| Formula | Space group | Case | measured | Theory | Result |
|---|---|---|---|---|---|
| orthorhombic Cs2Zn3O4 | Ibam | for T = 300 K | - | r2SCAN meta-GGA | median phonon group velocity (heat-carrying modes, minimum-κ direction) 1.7 km s⁻¹; median relaxation time τ of the heat carriers in the most thermally resistive direction 9.3 ps |
| tetragonal Fe2MnSi | P4/mmm | - | - | r2SCAN meta-GGA | B0 191 GPa |
| monoclinic Ag2Hg7P8Br6 | C2/m | - | volume = 24.31 Å³/atom (173 K, diffraction) | r2SCAN meta-GGA | atomic volume 24.8 Å3/atom |
| tetragonal Ta4Pd | I4/mmm | - | - | HSE06 hybrid DFT | lowest zone-centre optic mode frequency (negative when imaginary) 88.50 1/cm |